PBE+D3(BJ) gives trigonal WMoS2Se2 (P3m1) (-4.5% biaxial strain parallel to (0001), zero out-of-plane strain) a static ε_r of 14.1.
PET-OMat-S (machine-learned potential) gives rhombohedral MgInAlO4 (R3m) a G_VRH of 67.29 GPa, an aggregate Young's modulus Y (VRH) of 176.2 GPa, a C11 of 240.4 GPa, a C12 of 116.8 GPa, a C13 of 104.1 GPa and a C33 of 256.8 GPa.
DFT (PBEsol) gives tetragonal B3N2As (I-4m2) ((001) plane strained biaxially by +0.8%) a compression modulus of 244 GPa.
DFT (r2SCAN) predicts that hexagonal LiRh (P-6m2) (remark: the magnetic order is undecided) has a maximum local magnetic moment of 0.48 μ_B, a volume magnetization μ_0M of 0.00 T, a spin polarization ratio at the Fermi energy (absolute value) of 0.0 % and an energy by which FM order is favored over the best competing order of -4 meV per magnetic atom.
Experiment gives NbC (Fm-3m) a formation enthalpy of -140.6 kJ/mol (298.15 K). DFT (PBEsol) gives rock salt niobium monocarbide an E_f of -0.64 eV per atom.
DFT (r2SCAN) gives tetragonal KLi(NO3)2 (P-4) an E_f of -0.99 eV per atom.
hybrid DFT (HSE06) gives LaGaAlH (P3m1) a calculated band gap of 0.00 eV.
hybrid DFT (HSE06) gives BaIn2Br4 (Pmmn) a calculated smallest direct gap of 2.16 eV.
Experiment gives unstrained GaP (F-43m) a volume of 20.24 Å³/atom (diffraction). DFT (PBEsol) predicts that zinc blende gallium phosphide (F-43m) ((001) plane strained biaxially by -1.5%) has a volume of 19.8 A^3/atom.
DFT (PBE) predicts that half-Heusler ZrIrSb has a mass density of 10.47 g/cm^3, a decomposition energy ΔE_d (compound minus competing phases) of -273 meV atom⁻¹ and an atomisation energy per atom of 6.36 eV per atom.
Experiment gives SnNb3S6 (hexagonal, Sn-intercalated NbS2) a density of 4.707 g/cm³ (calculated from X-ray cell). DFT (r2SCAN) predicts that hexagonal SnNb3S6 (P-6m2) has a mass density of 4.76 g/cm^3, a decomposition energy ΔE_d (compound minus competing phases) of 60 meV atom⁻¹, an atomisation energy per atom of 5.15 eV per atom and a D(E_F) of 0.56 per eV per atom.
DFT (PBEsol) predicts that orthorhombic Mg2ScTa (Pmm2) has a compression modulus of 74 GPa.
DFT (r2SCAN) gives rhombohedral AlTiN2 (R-3m) a magnetic moment of 0.00 μB per atom.
PBEsol+DMFT at 600 K, paramagnetic predicts that orthorhombic Cs2MnCl5 (Pnma) (double counting: following, kelvin: 600) has a calculated energy gap of the paramagnetic state from dynamical mean-field theory of 0.8 eV, a maximum persistent local moment μ_loc (one Cartesian component, paramagnetic DMFT) of 4.1 μ_B and a largest instantaneous local magnetic moment along one axis from DMFT of 4.17 μ_B.
DFT (LDA) predicts that tetragonal Sr2MnCoO6 (P4/mmm) (-2.4% biaxial strain parallel to (100), zero out-of-plane strain) has an average distance from each atom to its closest neighbor of 1.976 Å, a shortest Mn–neighbor distance in the first coordination shell of 1.813 Å and a maximum distance from Mn to its first-shell neighbors of 1.857 Å.
DFT (PBEsol) predicts that B2 LuZn (Pm-3m) has an Allen–Dynes logarithmic average frequency of 12.1 meV, an intrinsic London penetration depth of 49 nm, a clean-limit coherence length of 1021 nm and a twice the first moment of the Eliashberg function α²F(ω) of 84 meV².
HSE06@PBE gives the (110) surface of RbAu (Pm-3m) (17.8 Å film) an E_vac − E_CBM of 2.69 eV.
As measured, BN (hexagonal (h-BN), P63/mmc) has a smallest direct gap of 6.4 eV (film, 300 K, photocurrent spectroscopy). DFT (PBEsol) predicts that cubic boron nitride (at 8 GPa) has a calculated smallest direct gap of 8.894 eV.
DFT (r2SCAN) predicts that monoclinic SrMo2O7 (P2/c) has a magnetic moment of 0.00 μB per atom.
r2SCAN with spin-orbit coupling in second variation predicts that rhombohedral Mg2FeOsO6 (R3) has an orbital contribution μ_L to the moment of the most magnetic atom in r²SCAN of 0.013 μ_B.
r2SCAN, of the electrons alone, at long wavelengths gives monoclinic SbBO3 (Cc) an index of refraction (n) of 1.777 and a birefringence of 0.184.
DFT (PBE) predicts that BaMgGa (Pnma) has a mass density of 4.24 g/cm^3, a decomposition energy ΔE_d (compound minus competing phases) of 2 meV atom⁻¹, an atomisation energy per atom of 2.29 eV per atom and a D(E_F) of 1.11 per eV per atom.
DFT (r2SCAN) gives orthorhombic W2OsB2 (Cmmm) (spin-paired calculation) a compression modulus of 360 GPa.
DFT (r2SCAN) predicts that tetragonal LiSrBi (P4/nmm) has a calculated band gap of 1.04 eV.
HSEsol predicts that cubic Ra2SbBr (Fm-3m) has a volume of 37.5 A^3/atom.
DFT (PBEsol) gives hexagonal NaSnAs (P63mc) (remark: doubtful: the gap is so narrow that the bands may be inverted) a m_e* of 0.24 mₑ.
As measured, Ti (P63/mmc) at ambient pressure has a resistivity of 45.35 μΩ cm (single crystal, in the basal plane, 273 K) and an electron–phonon coupling constant of 0.38 (by McMillan's formula, from Tc and Debye temperature, mu* = 0.13). As measured, Ti (hexagonal, P63/mmc) at ambient pressure has a resistivity of 48 μΩ cm (single crystal, along c, 298 K). DFT (PBEsol) predicts that hexagonal close-packed titanium (at 4.5 GPa) has a phonon-limited in-plane resistivity ρ_ab at room temperature of 49.25 μΩ·cm, a phonon-limited resistivity along the c axis at room temperature of 46.21 μΩ·cm, an electron-phonon mass enhancement parameter λ of 0.646 and an electron mean free path at room temperature of 2.652 nm.
DFT (PBE) gives cubic Cr4SiS8 (F-43m) a magnetic moment of 0.00 μB per atom.
In experiments on GaSe (phase not stated), the formation enthalpy is -161.2 kJ/mol, or -0.8354 eV/atom. r2SCAN+rVV10 gives 2H β-gallium selenide an E_f of -0.68 eV per atom.
r2SCAN+rVV10 predicts that tetragonal TlCuBrCl2 (I4/mcm) has a magnetic moment of 0.00 μB per atom.
DFT (PBEsol) predicts that Na2SrP4O12 (C2) has a mass density of 2.73 g/cm^3.
DFT (PBE) gives tetragonal InAl3Sb2As2 (P-4m2) a m_e* of 0.08 mₑ.